r²SCAN+rVV10 run on C2H20CuLi2N6O22P6 (P-1) finished: magnetic moment = 0.02 μB/atom
HLE17 run on CsCl-type FeV, -2% biaxial strain in the (001) plane (remark: doubtful) finished: magnetic moment = 0.04 μB/atom [expt.: unstrained FeV (Pm-3m): saturation moment per atom 0.41 μB (saturation magnetisation)]
DFT (r2SCAN) run on epsilon-S3Yb2 finished: magnetic moment = 0.00 μB/atom
r²SCAN+rVV10 run on FeRuSnZr (F-43m) finished: magnetic moment = 0.00 μB/atom
r²SCAN+U run on Ca2O4V (I-42d) finished: magnetic moment = 0.00 μB/atom
DFT (r2SCAN) run on Au2BiLa5 (I4/mcm) finished: magnetic moment = 0.14 μB/atom
DFT (PBEsol) run on Cr2NiS4 (C2/m) finished: magnetic moment = 0.61 μB/atom
DFT (r2SCAN) run on KLiS (P4/nmm) finished: magnetic moment = 0.00 μB/atom